{"compound": "CeHf₃O₈", "space_group": "P-1, no. 2", "method": "r2SCAN", "Vzz(Ce) [×10²¹ V/m²]": 14.9, "Ce quadrupolar asymmetry parameter ηQ": 0.22}
{"compound": "HgSnBiP", "space_group": "I2₁2₁2₁, no. 24", "system": "at the lattice parameters of HgSnBiAs", "method": "PET-OMat-S (machine-learned potential)", "remark": "without LO-TO splitting", "maximum zone-center phonon frequency (no LO-TO splitting) [cm⁻¹]": 251}
{"compound": "Mo₄S₅Se₂Te", "system": "Cl atom occupying a Se lattice site (Cl_{Se}) (site 2 of 2) in a sheet, substituted fraction x = 1/8", "method": "HSE06", "remark": "doubtful", "E_vac − E_CBM [eV]": 3.69}
{"compound": "La3ZnSi2", "space_group": "Pnma", "method": "r2SCAN", "remark": "metallic, and in good metals electrons carry most of the heat", "B/G": 1.66, "longitudinal elastic wave velocity (vl) [km s⁻¹]": 4.11, "shear wave velocity [km s⁻¹]": 2.38, "Debye sound velocity vD [km s⁻¹]": 2.64, "Debye temperature (ΘD) [K]": 263, "minimum lattice thermal conductivity [W/m-K]": 0.55}
{"compound": "Mo₅SiP₂", "space_group": "Immm, no. 71", "method": "r2SCAN", "mean Mo Bader volume [Å³]": 14.4, "mean Si Bader volume [Å³]": 15.9, "mean P Bader volume [Å³]": 14.8}
{"compound": "BaSeS₃", "space_group": "Pnma, no. 62", "method": "r2SCAN+rVV10", "root-mean-square displacement of Ba along one axis at 0 K [angstrom]": 0.043, "root-mean-square displacement of Se along one axis at 0 K [angstrom]": 0.043, "root-mean-square displacement of S along one axis at 0 K [angstrom]": 0.059}
{"compound": "Ag2ZnSiS3Se", "space_group": "Cm", "method": "MACE-MPA-0 (machine-learned potential)", "lowest Γ-point phonon frequency excluding acoustic modes (imaginary reported as negative) [cm⁻¹]": 44.82}
{"compound": "Pd₇PbP₂", "space_group": "I4/mmm, no. 139", "system": "under biaxial strain of -2.4% in the (001) plane", "method": "MS-B86bl", "theoretical band gap Eg [eV]": 0.00}
{"compound": "Ti5AlSb2", "space_group": "I4/mcm", "method": "r2SCAN", "titanium 3d density of states at the Fermi energy per eV per titanium atom": 0.98, "aluminum 3p density of states at the Fermi energy per eV per aluminum atom": 0.11, "antimony 5s density of states at the Fermi energy per eV per antimony atom": 0.005, "antimony 5p density of states at the Fermi energy per eV per antimony atom": 0.053}
{"compound": "HfGeN₂O", "space_group": "I4mm, no. 107", "method": "PBEsol", "incompressibility [GPa]": 149}
{"compound": "amorphous Si67Ba33 oxide", "method": "r2SCAN+rVV10", "remark": "a learned potential made the glass", "electronic contribution to the dielectric constant": 2.67, "ε(0)": 8.89}
{"compound": "AuSb₂Te", "space_group": "R-3m, no. 166", "method": "r2SCAN+rVV10", "unscreened Drude plasma energy [eV]": 8.94, "minimum principal-axis bare plasma energy ħω_p,min [eV]": 8.49, "position of the lowest plasmon resonance [eV]": 16.08, "plasmonic figure of merit −ε′/ε″ at 633 nm": 2.6, "total solar absorptance of an opaque surface [%]": 12, "daylight transmittance of a 10 nm film [%]": 20}
{"compound": "C7H6N4Zn", "space_group": "C2/c", "method": "r2SCAN+rVV10", "center-to-center distance between adjacent layers in the bulk [angstrom]": 7.09, "shortest interlayer contact [angstrom]": 2.33}
{"compound": "FeGa3", "space_group": "P42/mnm", "method": "r2SCAN0", "theoretical minimum direct energy gap [eV]": 2.37}
{"compound": "Ta₄GaZnC₂", "space_group": "P-6m2, no. 187", "method": "PET-OMat-S (machine-learned potential)", "remark": "without LO-TO splitting", "maximum zone-center phonon frequency (no LO-TO splitting) [cm⁻¹]": 671}
{"compound": "Ba₂BiNbO₆", "space_group": "C2/m, no. 12", "method": "HSE06", "theoretical band gap Eg [eV]": 3.04, "experimental value": "Ba2BiNbO6 (double perovskite, R-3): band gap = 2.8 eV (film, 300 K, UV-vis-NIR absorption)"}
{"compound": "blödite-type Na₂Fe(SO₄)₂·4H₂O", "method": "r2SCAN+U", "incompressibility [GPa]": 37}
{"compound": "CsPbTlCl₆", "space_group": "P312, no. 149", "system": "under biaxial strain of +1% in the (11-20) plane", "method": "PBEsol", "elastic strain energy [meV/atom]": 0.235, "direction-averaged in-plane stress σip (positive for tension) [GPa]": 0.103}
{"compound": "Na₂Ni₂NpSe₄", "space_group": "P-1, no. 2", "method": "r2SCAN", "cohesive energy of the solid [eV/atom]": 3.96, "calculated density [g/cm³]": 5.98, "heat of formation with spin-orbit effects included [eV/atom]": -1.068}
{"compound": "Ta2VPt", "space_group": "Ama2", "method": "r2SCAN", "Weiss constant θ [K]": 236}
{"compound": "Cr3GeN", "space_group": "Cmcm", "method": "r2SCAN", "d ln M/d ln V": 1.07, "modulus of hydrostatic compression [GPa]": 126}
{"compound": "FrAg2CuSe2", "space_group": "C2/m", "method": "r2SCAN+rVV10", "ΔE_hull [meV/atom]": 63, "calculated density [g/cm³]": 5.74, "heat of formation with spin-orbit effects included [eV/atom]": -0.457}
{"compound": "Mg4RhPt", "space_group": "C2/m", "method": "r2SCAN", "closest Mg–Rh contact distance [angstrom]": 2.67, "closest Mg–Pt contact distance [angstrom]": 2.69}
{"compound": "ZrOSe", "space_group": "P4/nmm, no. 129", "method": "r2SCAN+rVV10", "calculated density [g/cm³]": 6.92, "cohesive energy of the solid [eV/atom]": 6.51}